Within LDA, Nb3S2 [#139] is found to have a calculated band gap of 0.00 eV. Within r²SCAN, SrMgAg2 [#166] is found to have a calculated band gap of 0.00 eV. Within r²SCAN, Y6AuZn5 [#65] is found to have a calculated band gap of 0.00 eV. sodium antimony disulfide [#148] (start: r²SCAN) was studied in GW (G₀W₀@r²SCAN), where its calculated band gap equals 2.99 eV. Measurements on NaSbS2 (monoclinic, C2/c) find a band gap of 1.73 eV (powder, 300 K, UV-Vis diffuse reflectance). Within r²SCANh, Mg4Te3O [#215] is found to have a calculated band gap of 1.10 eV. Within r²SCAN, ZnRh2O5 [#2] is found to have a calculated band gap of 0.14 eV. Within HSE, niobium pentoxide [#12] is found to have a calculated band gap of 4.00 eV. When Nb2O5 (amorphous) is measured, the band gap is 3.4 eV. Within HSE, RbBaP [#194] is found to have a calculated band gap of 1.36 eV.